With r2SCAN+rVV10, we obtain for cubic FeNi₃(110)/orthorhombic ScAlN₂(110) [wurtzite (10-10)] (remark: this method failed a lab check: work of separation) a work of interfacial separation of 2.64 J m-2.
With r²SCAN, we obtain for ZrTi₂C₃ (P3̄m1, No. 164) an unscreened free-electron (Drude) plasma energy of 3.66 eV, a minimum unscreened plasma energy over polarizations of 3.60 eV, an energy of the lowest plasmon mode of 22.15 eV, a solar energy absorption of an opaque layer of 50 %, a T_vis of a 10 nm film of 28 % and a width of the hyperbolic region of 0.00 eV.
Calculations on MgZrN₂ (Fd3̄m, No. 227) with r²SCAN yield a net magnetization of 0.00 Bohr magnetons per atom.
Calculations on MgHg₂Se₃ (Imm2, No. 44) with HSE06 with spin-orbit coupling yield a valley splitting Δ_v of the valence band edge at the HSE06 level of 0.000 meV and an E_g^dir − E_g (HSE06+SOC) of 0.00 eV.
With r²SCAN, we obtain for Pd₆InAs (P4/mmm, No. 123) an interband ε_2 at 0.5 eV of 46, an interband ε_2 at 0.75 eV of 47, an interband ε_2 at 1 eV of 62, an interband ε_2 at 1.25 eV of 44, an interband ε_2 at 1.5 eV of 41 and an interband ε_2 at 2 eV of 35.
Calculations on Cr5Ge3B (P63/mcm) with r²SCAN yield a closest Cr–B contact distance of 2.14 Å, a smallest chromium–chromium separation d_min of 2.45 Å and a closest Cr–Ge contact distance of 2.50 Å.
With r2SCAN+rVV10, we obtain for C₂₈H₂₂CuF₁₂N₈OP₂ (C2, No. 5) an average QTAIM atomic volume of Cu of 10.6 Å^3, an average QTAIM atomic volume of C of 10.3 Å^3, an average QTAIM atomic volume of P of 2.1 Å^3, an average QTAIM atomic volume of O of 18.3 Å^3, an average QTAIM atomic volume of N of 13.2 Å^3 and an average QTAIM atomic volume of H of 5.6 Å^3.
Calculations on CaAgZnAs₂ (P3m1, No. 156) with r²SCAN yield a bulk modulus B_0 of 63 GPa.
Calculations on (NH₄)₂SnCl₆ (Fm3̄m, No. 225) with r2SCAN+rVV10 yield a CBM effective mass of 0.45 mₑ.
Calculations on TiVN (Cmmm, No. 65) with RPA@r2SCAN yield a Ti₂N–V₂N mixing energy (P42/mnm endmembers as reference) of -6.553 meV/atom.
Calculations on Cs₂SiP₂ (Ibam, No. 72) with r²SCAN yield a calculated density of 3.53 g/cm3, an energy relative to competing phases of -119 meV/atom and an atomisation energy per atom of 3.18 eV per atom.
With r²SCAN, we obtain for ScTiCu₄GaAl (P4/mmm, No. 123) a plasma energy ħω_p of 4.30 eV, an rms band velocity at the Fermi level of 6.31 ×10⁵ m/s, a ρ_0λ product of 17.1 ×10⁻¹⁶ Ω m², a minimum plasma energy ħω_p of 4.29 eV, a highest plasma frequency ω_p in any direction of 4.34 eV and a figure of merit ρλ along the optimal transport axis of 17.0 ×10⁻¹⁶ Ω m².
Calculations on In5PAs2Sb2 (C2/m) (+4.5% shear strain between [001] and [010]) with MS-PBEl yield a mean density of states in a window of roughly ±0.2 eV centred on E_F of 0.490 states/eV per atom.
Calculations on La2MnNi2 (Immm) with r²SCAN yield a resistivity × MFP, worst axis of 32.0 ×10⁻¹⁶ Ω m².
With r2SCAN+rVV10, we obtain for RbAl(NH₂)₄ (P4/n, No. 85) an electric field gradient V_zz at Rb of 2.01 ×10²¹ V/m², an asymmetry parameter η of the Rb EFG tensor of 0.00, an absolute value of eQV_zz/h at the rubidium nucleus of 6.48 MHz, a maximum rubidium nuclear quadrupole resonance (NQR) frequency of 3.24 MHz, an electric field gradient V_zz at Al of -0.77 ×10²¹ V/m² and an asymmetry parameter η of the Al EFG tensor of 0.00.
Calculations on Cu₂MnGaSe₄ (I4̄, No. 82) with r²SCAN yield a Cu RMS displacement per axis at 298 K of 0.126 Å, a Mn RMS displacement per axis at 298 K of 0.116 Å, a Ga RMS displacement per axis at 298 K of 0.108 Å and a Se RMS displacement per axis at 298 K of 0.106 Å.
Calculations on RbAlSi (P6̄m2, No. 187) with AM05 yield a lowest optical phonon frequency at Γ (imaginary shown as negative) of 81.65 cm⁻¹.
Calculations on orthorhombic PbO (+1% (100) biaxial strain) with HSE12 yield a calculated lowest direct band-gap energy E_dir of 3.576 eV. Experiment gives unstrained PbO (P4/nmm) a smallest direct gap of 2.84 eV (300 K, optical absorption).
With r²SCAN, we obtain for the (0001) surface of Fe₃InGe₂ (P6/mmm, No. 191) a work function Φ of 5.00 eV.
With HSE06 with spin–orbit coupling, we obtain for negative charge carriers (e⁻) in mixed-valence perovskite CsAuBr₃ a largest ratio of power factor to scattering time at room temperature of 20 ×10¹⁰ W/(m K² s), a largest ratio of power factor to scattering time at 600 K of 36 ×10¹⁰ W/(m K² s) and a largest ratio of power factor to scattering time at 900 K of 48 ×10¹⁰ W/(m K² s).
Calculations on C40 TiSi2 (P6222) with r²SCAN yield a plasma frequency ω_p of 5.0 eV, a Fermi-surface rms of the electron group velocity of 0.59 ×10⁶ m/s, a total DOS at the Fermi level (both spins) of 0.39 per eV per atom, an electron–phonon mass-enhancement parameter λ of 0.34, a transport e-ph coupling strength (λ_tr) of 0.34 and a phonon energy at 50% of the integrated transport EPC strength λ_tr of 33 meV. Measurements on TiSi2 (Fddd) find a plasma energy of 4.2 eV (Drude fit to optical constants).
With r²SCAN, we obtain for Sr3TiRuO7 (I4mm) a Fermi-level density of states of 0.11 per eV per atom.
With r2SCAN+D3(BJ), we obtain for AcHgO₆I (P312, No. 149) (-3% (0001) biaxial strain) a lowest optical phonon frequency at Γ (imaginary shown as negative) of -61.77 cm⁻¹, an average high-frequency dielectric constant of 3.775, a long-wavelength refractive index n_∞ averaged over polarisation directions of 1.943 and a signed birefringence (n_ε − n_ω) of -0.094.
With r2SCAN+rVV10, we obtain for Pb(OH)Cl (C2/m) a bulk modulus B_0 of 38 GPa.